Compound; Symmetry; Functional; Remark; Eem(Mn²⁺) [eV]
CdZn4Se4S; Imm2; a hybrid's calculation of manganese's light (HSE06 ΔSCF on r2SCAN+U's structure, scaled to measurement); -; 2.191
Sr3Zn3Te2O12; No. 230; a hybrid's calculation of manganese's light (HSE06 ΔSCF on r2SCAN+U's structure, scaled to measurement); -; 2.32
Ca4ZnO5; No. 79; a hybrid's calculation of manganese's light (HSE06 ΔSCF on r2SCAN+U's structure, scaled to measurement); -; 1.814
PbCdBr4; No. 19; a hybrid's calculation of manganese's light (HSE06 ΔSCF on r2SCAN+U's structure, scaled to measurement); -; 2.24
SrMgAs2O7; P21/c; a hybrid's calculation of manganese's light (HSE06 ΔSCF on r2SCAN+U's structure, scaled to measurement); -; 1.762
Ag2ZnCl4; No. 62; a hybrid's calculation of manganese's light (HSE06 ΔSCF on r2SCAN+U's structure, scaled to measurement); -; 2.32
LaMgSiO4F; No. 15; a hybrid's calculation of manganese's light (HSE06 ΔSCF on r2SCAN+U's structure, scaled to measurement); -; 1.71
Zn5SeS4; No. 119; a hybrid's calculation of manganese's light (HSE06 ΔSCF on r2SCAN+U's structure, scaled to measurement); -; 2.131
MgPtO3; No. 148; a hybrid's calculation of manganese's light (HSE06 ΔSCF on r2SCAN+U's structure, scaled to measurement); relaxed in a mixed state, so perhaps too high; 1.509
CaLaMgTaO6; No. 7; a hybrid's calculation of manganese's light (HSE06 ΔSCF on r2SCAN+U's structure, scaled to measurement); -; 1.553
BaSr2GaO4F; I4/mcm; a hybrid's calculation of manganese's light (HSE06 ΔSCF on r2SCAN+U's structure, scaled to measurement); -; 2.017